By experiment, one obtains for Fe3O4 (Fd-3m, Z = 8) a unit cell volume of 592 Å³.
Measurements on Nd(FeSb3)4 (Im-3, Z = 2, polycrystal, powder X-ray diffraction) yield a unit cell volume of 762 Å³.
By experiment, one obtains for EuZn2P2 (P-3m1, 5 atoms per cell, 300 K, powder XRD) a unit cell volume of 101 Å³.
Measurements on LiCu2O2 (orthorhombic, Pnma, Z = 4, 300 K, Pnma setting, synchrotron powder X-ray diffraction) yield a unit cell volume of 204 Å³.
Measurements on ThOTe (PbFCl type, P4/nmm, Z = 2) yield a unit cell volume of 128 Å³.
By experiment, one obtains for Ce4Si3S12 (R3c, hexagonal axes, 114 atoms per cell, diffraction) a unit cell volume of 2540 Å³.
Measurements on Ag5IO6 (R-3c, hexagonal axes, 72 atoms per cell, diffraction) yield a unit cell volume of 981 Å³.
Measurements on GdCu4Al8 (I4/mmm, Z = 2, single crystal) yield a unit cell volume of 394 Å³.
Measurements on PuSe (NaCl type, Fm-3m, 8 atoms per cell) yield a unit cell volume of 192 Å³.
By experiment, one obtains for Cu2H3ClO3 (P21/c, Z = 4, diffraction) a unit cell volume of 380 Å³.
Measurements on Mn (α, I-43m, 58 atoms per cell, 298 K) yield a unit cell volume of 703 Å³.
Measurements on BaMnO3 (2H-BaNiO3 type, P63/mmc, 10 atoms per cell) yield a unit cell volume of 135 Å³.
Measurements on SrPb (Cmcm, 8 atoms per cell) yield a unit cell volume of 285 Å³.
By experiment, one obtains for Sr2CrMoO6 (alloy, Fm-3m, Z = 4) a unit cell volume of 482 Å³.
By experiment, one obtains for Bi2S3 (Pnma, 20 atoms per cell, diffraction) a unit cell volume of 507 Å³.
By experiment, one obtains for VBe12 (ThMn12 type, I4/mmm, 26 atoms per cell) a unit cell volume of 223 Å³.
Measurements on NbC (cubic, Fm-3m, Z = 4) yield a unit cell volume of 89 Å³.
Measurements on SrRbFe4As4 (1144, P4/mmm, 10 atoms per cell) yield a unit cell volume of 204 Å³.
By experiment, one obtains for BaTiO3 (tetragonal perovskite, P4mm, Z = 1, 300 K, powder XRD) a unit cell volume of 64 Å³.
Measurements on ReAg2Cl6 (R-3, hexagonal axes, 27 atoms per cell, 293 K, diffraction) yield a unit cell volume of 626 Å³.
By experiment, one obtains for ErFe4Cu3O12 (Im-3, 40 atoms per cell, 300 K, diffraction) a unit cell volume of 391 Å³.
By experiment, one obtains for Pb5(PO4)3F (apatite, P63/m, Z = 2, synthetic) a unit cell volume of 602 Å³.
Measurements on Fe2Ge (NiAs type, P63/mmc, 6 atoms per cell, composition may deviate from nominal) yield a unit cell volume of 71 Å³.
By experiment, one obtains for NpCl3 (P63/m, Z = 2, diffraction) a unit cell volume of 203 Å³.
By experiment, one obtains for Bi2Pt2O7 (face-centred cubic, Fd-3m, Z = 8) a unit cell volume of 1110 Å³.
By experiment, one obtains for PbFCl (matlockite, P4/nmm, Z = 2) a unit cell volume of 122 Å³.
By experiment, one obtains for GaSe (R3m, hexagonal axes, Z = 6) a unit cell volume of 292 Å³.
By experiment, one obtains for Re2S2O13 (Pba2, 34 atoms per cell, 153 K, diffraction) a unit cell volume of 480 Å³.
Measurements on Li2Ce2Ge3 (Cmcm, Z = 4, 200 K, diffraction) yield a unit cell volume of 584 Å³.
Measurements on ZnFe2O4 (spinel, Fd-3m, 56 atoms per cell, 298 K, minor phase in hexaferrite powder, X-ray diffraction) yield a unit cell volume of 600 Å³.
By experiment, one obtains for PdO (PtS type, P42/mmc, Z = 2) a unit cell volume of 49 Å³.
By experiment, one obtains for Ba2EuSbO6 (Fm-3m, 40 atoms per cell) a unit cell volume of 612 Å³.